## tantalum vanadium telluride (TaVTe$_{3}$) (C2/m, #12)
r²SCAN+rVV10 results
energy above hull: 91 meV/atom
cohesive energy: 4.58 eV/atom
states at Fermi level: 0.13 per eV per atom
unenhanced Sommerfeld coefficient: 1.50 mJ/(mol K²)
density: 7.92 g/cm³
formation energy with spin-orbit coupling: -0.414 eV/atom

## ordered Ta$_{0.5}$Nb$_{0.5}$Mo (Fm-3m, #225)
r²SCAN results
energy above hull: 3 meV/atom
cohesive energy: 6.58 eV/atom
states at Fermi level: 0.54 per eV per atom
unenhanced Sommerfeld coefficient: 2.54 mJ/(mol K²)
density: 11.61 g/cm³
formation energy with spin-orbit coupling: -0.166 eV/atom

## sodium cerium thorium selenide (Na$_{2}$CeThSe$_{4}$) (P2/m, #10)
r²SCAN+rVV10 results
energy above hull: 38 meV/atom
cohesive energy: 4.79 eV/atom
states at Fermi level: 0.57 per eV per atom
unenhanced Sommerfeld coefficient: 10.80 mJ/(mol K²)
density: 5.68 g/cm³
formation energy with spin-orbit coupling: -1.817 eV/atom

## Ba2YTiO6 (Fm-3m)
r²SCAN results
energy above hull: 74 meV/atom
cohesive energy: 6.21 eV/atom
states at Fermi level: 0.45 per eV per atom
unenhanced Sommerfeld coefficient: 10.6 mJ/(mol K²)
density: 5.71 g/cm³

## La3Pt4 (R-3)
r²SCAN results
energy above hull: 0.0 meV/atom
cohesive energy: 6.16 eV/atom
states at Fermi level: 0.46 per eV per atom
unenhanced Sommerfeld coefficient: 7.63 mJ/(mol K²)
density: 12.17 g/cm³
formation energy with spin-orbit coupling: -1.173 eV/atom
measured: Sommerfeld coefficient 15.47 mJ/(mol K²) (with under 20% LaPt₂ impurity, up to 2 K, by relaxation calorimetry, on a polycrystal)

## Mg5In2Sn4 (P2/m)
r²SCAN results
energy above hull: 169 meV/atom
cohesive energy: 2.41 eV/atom
states at Fermi level: 0.41 per eV per atom
unenhanced Sommerfeld coefficient: 10.6 mJ/(mol K²)
density: 4.98 g/cm³
formation energy with spin-orbit coupling: -0.008 eV/atom

## intermetallic Zr$_{4}$Ni$_{3}$Ir (Pmm2, #25)
r²SCAN results
energy above hull: 9 meV/atom
cohesive energy: 6.06 eV/atom
states at Fermi level: 0.67 per eV per atom
unenhanced Sommerfeld coefficient: 12.64 mJ/(mol K²)
density: 8.90 g/cm³
formation energy with spin-orbit coupling: -0.583 eV/atom

## potassium copper plutonium chloride (K$_{3}$Cu$_{2}$PuCl$_{9}$) (C2/m, #12)
r²SCAN+rVV10 results
energy above hull: 58 meV/atom
cohesive energy: 3.58 eV/atom
states at Fermi level: 0.23 per eV per atom
unenhanced Sommerfeld coefficient: 8.2 mJ/(mol K²)
density: 3.48 g/cm³
formation energy with spin-orbit coupling: -1.811 eV/atom

## intermetallic NbRu$_{6}$Al$_{5}$ (Cmmm, #65)
r²SCAN results
energy above hull: 0.0 meV/atom
cohesive energy: 5.91 eV/atom
states at Fermi level: 0.69 per eV per atom
unenhanced Sommerfeld coefficient: 19.7 mJ/(mol K²)
density: 8.42 g/cm³

## Heusler AlTiPd$_{2}$ (Fm-3m, #225)
r²SCAN results
energy above hull: 0.0 meV/atom
cohesive energy: 4.89 eV/atom
states at Fermi level: 0.82 per eV per atom
unenhanced Sommerfeld coefficient: 7.68 mJ/(mol K²)
density: 7.98 g/cm³

## Zr12Co6Bi (Im-3)
r²SCAN results
energy above hull: 122 meV/atom
cohesive energy: 5.36 eV/atom
states at Fermi level: 1.14 per eV per atom
unenhanced Sommerfeld coefficient: 50.9 mJ/(mol K²)
density: 7.42 g/cm³
formation energy with spin-orbit coupling: -0.151 eV/atom

## rubidium vanadium bromide (RbV$_{2}$Br$_{8}$) (P-1, #2)
r²SCAN+U+rVV10 results
energy above hull: 108 meV/atom
states at Fermi level: 0.46 per eV per atom
unenhanced Sommerfeld coefficient: 11.9 mJ/(mol K²)
density: 3.53 g/cm³

## lanthanum iridium copper arsenide (La$_{2}$Ir$_{4}$CuAs$_{3}$) (P-4m2, #115)
r²SCAN results
energy above hull: 18 meV/atom
cohesive energy: 5.69 eV/atom
states at Fermi level: 0.32 per eV per atom
unenhanced Sommerfeld coefficient: 7.5 mJ/(mol K²)
density: 12.14 g/cm³
formation energy with spin-orbit coupling: -0.784 eV/atom

## La5SbTe4 (I4/mmm)
r²SCAN+rVV10 results
energy above hull: 6 meV/atom
cohesive energy: 5.19 eV/atom
states at Fermi level: 0.62 per eV per atom
unenhanced Sommerfeld coefficient: 14.5 mJ/(mol K²)
density: 6.49 g/cm³
formation energy with spin-orbit coupling: -1.789 eV/atom

## lanthanum palladium silicide (La$_{3}$Pd$_{5}$Si) (Imma, #74)
r²SCAN results
energy above hull: 0.0 meV/atom
cohesive energy: 5.02 eV/atom
states at Fermi level: 0.47 per eV per atom
unenhanced Sommerfeld coefficient: 10.08 mJ/(mol K²)
density: 8.56 g/cm³

## lanthanum iridium tin arsenide (La$_{2}$Ir$_{4}$SnAs$_{3}$) (P-4m2, #115)
r²SCAN results
energy above hull: 77 meV/atom
cohesive energy: 5.61 eV/atom
states at Fermi level: 0.56 per eV per atom
unenhanced Sommerfeld coefficient: 13.1 mJ/(mol K²)
density: 11.92 g/cm³
formation energy with spin-orbit coupling: -0.779 eV/atom

## intermetallic NbZn$_{7}$ (Fm-3m, #225)
r²SCAN results
energy above hull: 63 meV/atom
cohesive energy: 2.14 eV/atom
states at Fermi level: 0.25 per eV per atom
unenhanced Sommerfeld coefficient: 4.72 mJ/(mol K²)
density: 7.68 g/cm³

## Ca6Si2Sb (Immm)
r²SCAN results
energy above hull: 89 meV/atom
cohesive energy: 3.34 eV/atom
states at Fermi level: 0.34 per eV per atom
unenhanced Sommerfeld coefficient: 7.20 mJ/(mol K²)
density: 2.63 g/cm³
formation energy with spin-orbit coupling: -0.628 eV/atom

## scandium gallium germanide (Sc$_{3}$Ga$_{4}$Ge$_{2}$) (P-62m, #189)
r²SCAN results
energy above hull: 84 meV/atom
cohesive energy: 4.02 eV/atom
states at Fermi level: 0.39 per eV per atom
unenhanced Sommerfeld coefficient: 8.37 mJ/(mol K²)
density: 5.78 g/cm³

## intermetallic CaMg$_{2}$Cu$_{9}$ (P6$_{3}$/mmc, #194)
r²SCAN results
energy above hull: 0.0 meV/atom
cohesive energy: 3.50 eV/atom
states at Fermi level: 0.32 per eV per atom
unenhanced Sommerfeld coefficient: 9.0 mJ/(mol K²)
density: 6.38 g/cm³

## hafnium tantalum niobium carbide (HfTaNb$_{2}$C$_{4}$) (P2/m, #10)
r²SCAN results
energy above hull: 10 meV/atom
cohesive energy: 7.98 eV/atom
states at Fermi level: 0.33 per eV per atom
unenhanced Sommerfeld coefficient: 6.16 mJ/(mol K²)
density: 10.73 g/cm³
formation energy with spin-orbit coupling: -0.775 eV/atom

## hafnium iridium germanide (Hf$_{2}$Ir$_{5}$Ge) (Pbam, #55)
r²SCAN results
energy above hull: 0.0 meV/atom
cohesive energy: 7.38 eV/atom
states at Fermi level: 0.32 per eV per atom
unenhanced Sommerfeld coefficient: 6.08 mJ/(mol K²)
density: 18.73 g/cm³
formation energy with spin-orbit coupling: -0.836 eV/atom

## Sc3NiAl3Si2 (P-62m)
r²SCAN results
energy above hull: 0.0 meV/atom
cohesive energy: 4.86 eV/atom
states at Fermi level: 0.40 per eV per atom
unenhanced Sommerfeld coefficient: 8.55 mJ/(mol K²)
density: 3.71 g/cm³

## manganese silicide (Mn$_{5}$Si$_{3}$) (I4/mcm, #140)
r²SCAN results
energy above hull: 68 meV/atom
cohesive energy: 4.08 eV/atom
states at Fermi level: 0.50 per eV per atom
unenhanced Sommerfeld coefficient: 9.44 mJ/(mol K²)
density: 5.80 g/cm³
measured: Mn5Si3 (Mn5Si3 type, P63/mcm): density 6.024 g/cm³